r²SCAN run on trigonal Hf₂Ni₃AuAl₂ (P3m1) finished: ε_2 at 3 eV excluding the intraband (Drude) term = 17, ε_2 at 5 eV excluding the intraband (Drude) term = 10
r²SCAN run on orthorhombic Pd₆AuIn₅ (Immm) finished: ε_2 at 3 eV excluding the intraband (Drude) term = 8.7, ε_2 at 5 eV excluding the intraband (Drude) term = 6.8
r2SCAN with spin–orbit coupling run on Bi2SnS4 (R-3m) finished: spin splitting ΔE_VB = 0.00 meV, α (VB spin splitting) = 0.00 eV Å, spin splitting Δ_CB = 0.00 meV, SOC-induced spin-splitting parameter α (conduction band) = 0.00 eV Å
r2SCAN+rVV10 run on monoclinic PtRhS₄ (C2/m) finished: DOS(E_F) (with SOC) = 0.27 per eV per atom, atomization energy per atom with SOC = 4.36 eV atom⁻¹
r2SCAN+U run on orthorhombic CaNiCrO(PO₄)₂ (Pnma) finished: shear elastic modulus = 47 GPa, modulus of elasticity = 121 GPa
r²SCAN run on trigonal Co₈H (P3̄m1) finished: density = 8.99 g/cm3, crystal binding energy relative to isolated atoms = 4.42 eV atom⁻¹, DOS at E_F = 0.62 per eV per atom
r²SCAN run on Y5Zr3N8 (R-3m) finished: formation enthalpy = -1.97 eV atom⁻¹
r2SCAN with HSE06 band edges run on tetragonal YPS₄ (yttrium thiophosphate) (I4₁/acd), substitutional hafnium impurity at the yttrium site (Hf_Y), 8a site (0, 0.25, 0.38), most favorable growth conditions for the defect (remark: further charges may be stable) finished: midgap formation energy = 1.16 eV
r2SCAN+rVV10 with HSE06 band edges run on Cu2CdGeTe2Se2 (Fmm2), Sb on Ge's site finished: ZPL position for hole capture by a center of charge 0 = 0.45 eV, Franck–Condon relaxation energy on hole trapping by the 0 charge state = 0.15 eV, mean phonon energy of the q → q + 1 hole-capture transition with q = 0 = 15 meV, lower-bound estimate of the Huang–Rhys parameter S for hole trapping in charge state 0 = 10.3, classical energy barrier for hole capture by multiphonon emission at charge 0 = 0.15 eV, peak photon energy emitted if hole capture by the 0 charge state is radiative = 0.30 eV
r2SCAN+rVV10 run on orthorhombic Y₂BeTe₄(201) (Pnma) (remark: may be polar) finished: surface energy = 0.60 J/m2
r2SCAN+D3(BJ) run on 1T-hafnium disulfide (P3̄m1), +1% (0001) biaxial strain finished: lattice constant a = 3.656 angstrom, lattice parameter c = 5.838 angstrom, density = 5.962 g/cm3, average nearest-neighbor distance ⟨d_NN⟩ = 2.542 angstrom, shortest S nearest-neighbour distance = 2.542 angstrom, maximum first-shell S–neighbour separation r_max = 2.542 angstrom; vs observed: unstrained HfS2 (P-3m1): a = 3.635, c = 5.856 Å, density = 6.03 g/cm³
r2SCAN+rVV10 run on cubic CoSi₂(110) grown on orthorhombic Al₄CO₄(110) (remark: this method failed a lab check: work of separation) finished: ideal work of separation (W_sep) = 0.98 J/m2
MGGAC run on CuInS2, (010) film, about 8 Å thick (on the ordered crystal's own axes), with O for the outermost S finished: CBM depth below vacuum = 4.12 eV
PBEsol run on orthorhombic TaNb₂Ru₅ (Pbam) finished: density of states within about 0.4 eV of the Fermi energy = 0.592 states/eV per atom
r²SCAN run on tetragonal CaPtGaAl₂ (I4mm) finished: abs(C_Q) for Ga = 8.52 MHz, highest Ga NQR frequency = 4.26 MHz, EFG V_zz (Al) = 1.62 ×10²¹ V/m², quadrupole asymmetry parameter for aluminum = 0.42, abs(C_Q) for Al = 5.74 MHz, highest Al NQR frequency = 1.67 MHz
r2SCAN+U run on cubic MnHfF₆ (Fm3̄m) finished: antiferromagnetic ordering temperature = 1.9 K, molecular-field ordering temperature = 2.7 K, Weiss constant θ = -3.9 K, width of the magnon spectrum = 0.34 meV
HSE06 run on cubic perovskite strontium ferrate(IV) (Pm3̄m) finished: average volume per atom = 11.3 Å³ per atom
rev-vdW-DF2 run on rhombohedral CS₁₄ (R3̄m), pressurized to 1.5 GPa finished: average volume per atom = 22.7 Å³ per atom; vs observed: CS14 (R-3m) at ambient pressure: volume = 25.30 Å³/atom (diffraction)
r²SCAN run on tetragonal Y₄RuIn₃ (P4/mmm) finished: average Bader charge of Y = 1.45 e, average Bader charge of Ru = -1.92 e, average Bader charge of In = -1.29 e
r2SCAN+rVV10 with HSE06 band edges run on tetragonal ordered Mg₀.₇₅Cd₀.₂₅Te (P4̄m2), tellurium antisite on the cadmium site (Te_Cd) finished: emission FWHM at 300 K for hole capture in charge state -1 = 0.51 eV
r2SCAN+U+rVV10 run on Cu2VBr6 (C2/c) finished: abs(C_Q) for V = 8.42 MHz, highest V NQR frequency = 1.80 MHz
r²SCAN run on monoclinic Y₂NiAu (P2₁/m) finished: per-atom electron population of the occupied Y(4d) states = 2.1, mean energy of the filled yttrium 4d states measured from the Fermi level = -2.11 eV, per-atom electron population of the occupied Ni(3d) states = 8.9, mean energy of the filled nickel 3d states measured from the Fermi level = -1.64 eV, per-atom electron population of the occupied Au(5d) states = 9.5, mean energy of the filled gold 5d states measured from the Fermi level = -5.42 eV
HSE06 run on tetragonal ordered In₀.₄Al₀.₆P (I4̄m2) finished: theoretical bandgap = 2.06 eV
r²SCAN run on Heusler Ni₂TaAl finished: bulk modulus B = 211 GPa